Simulation summary

Crystal & Symmetry & System & observed & Theory & Cell volume per atom [Å³/atom] \\
\hline
InGaB$_2$N$_4$ & Amm2, no. 38 & +3.6% uniaxial strain along [010] & - & LDA & 9.2 \\
Ba$_2$Au$_3$Al$_5$ intermetallic & Ibam, no. 72 & - & - & r²SCAN & 22.9 \\
Pt$_3$Au$_6$ZnHg$_2$ intermetallic & Cmm2, no. 35 & -1% biaxial strain in the (100) plane & - & r²SCAN & 17.1 \\
CaW3O9 & P21/m & - & - & r2SCAN+U & 12.5 \\
BaYON & Pca2$_1$, no. 29 & - & - & r²SCAN & 21.0 \\
CdZn$_3$TeSe$_3$ & Pm, no. 6 & - & - & Stillinger-Weber (force field) & 25.4 \\
CrB-type ZrPt & - & - & ZrPt (Pm-3m): volume = 18.13 Å³/atom (diffraction) & revPBE & 19.6 \\
Hg$_2$CdTe$_3$ (mercury cadmium telluride) & P$\bar{3}$m1, no. 164 & - & - & HISS & 27.8 \\
B4Al3NP6 & R3m & - & - & r²SCAN & 13.9 \\
YRhPd$_2$B (yttrium rhodium palladium boride) & P4/mmm, no. 123 & - & - & r²SCAN & 15.3 \\
MoRhSi (molybdenum rhodium silicide) & Pnma, no. 62 & - & - & r²SCAN & 13.9 \\
zinc-blende CoO & F$\bar{4}$3m, no. 216 & - & CoO (Fm-3m): volume = 9.71 Å³/atom (diffraction) & r²SCAN & 11.4 \\
SrAg$_5$ intermetallic & F$\bar{4}$3m, no. 216 & - & SrAg5 (P6/mmm): volume = 21.29 Å³/atom (diffraction) & PBEsol & 20.1 \\
MgPdAu$_6$ intermetallic & I4/mmm, no. 139 & -2.4% biaxial strain in the (001) plane & - & r²SCAN & 16.9 \\
Mn$_4$FeRu$_3$Ni$_4$Sn$_4$ & P$\bar{4}$3m, no. 215 & - & - & MACE-MPA-0 (machine-learned potential) & 14.5 \\
Ni$_2$Pd$_6$Zn intermetallic & Fmmm, no. 69 & - & - & r²SCAN & 13.8 \\
RbBeTiTe$_3$ (rubidium beryllium titanium telluride) & P2$_1$/m, no. 11 & - & - & r2SCAN+rVV10 & 30.2 \\
Sc$_2$O (scandium oxide) & I4$_1$/amd, no. 141 & - & - & r²SCAN & 15.5 \\
CeRu2Si2 & I4/mmm & - & volume = 17.15 Å³/atom (diffraction) & rVV10 & 17.5 \\
MnAg$_2$Au$_6$ intermetallic & C2/m, no. 12 & - & - & r²SCAN & 17.2 \\
K$_2$PuAl$_2$Sb$_4$ (potassium plutonium aluminum antimonide) & C2/m, no. 12 & - & - & r2SCAN+rVV10 & 31.6 \\
KGaSiS$_4$ & I$\bar{4}$, no. 82 & - & - & r2SCAN+D3(BJ) & 24.2 \\
I2Cl & C2 & - & - & r2SCAN+rVV10 & 37.3 \\
Sr$_2$Au$_4$In$_5$ intermetallic & Immm, no. 71 & - & - & r²SCAN & 24.3 \\
AgInTe0.2Se1.8 & I-42d & random alloy & - & r2SCAN+rVV10 & 28.1 \\
Ti3MoCN3 & Pmm2 & - & - & GFN1-xTB (tight binding) & 9.4 \\
Ga2Se5 & C2/m & - & - & r2SCAN+rVV10 & 24.9 \\
NbMoSe4 & P-6m2 & - & - & r2SCAN+rVV10 & 21.4 \\
MoGaSi$_2$ (molybdenum gallium silicide) & P4$_2$/mnm, no. 136 & - & - & r²SCAN & 17.6 \\
K$_2$AuP (potassium gold phosphide) & Cmcm, no. 63 & - & volume = 27.90 Å³/atom (diffraction) & PBEsol & 27.3 \\
C$_8$H$_8$N$_{18}$O$_8$ & P$\bar{1}$, no. 2 & -1% biaxial strain in the (001) plane & unstrained C8H8N18O8 (P-1): volume = 10.31 Å³/atom (85 K, diffraction) & r2SCAN+D4 & 10.0 \\
Pd$_2$Cu$_5$Si (palladium copper silicide) & Pbam, no. 55 & - & - & r²SCAN & 12.5 \\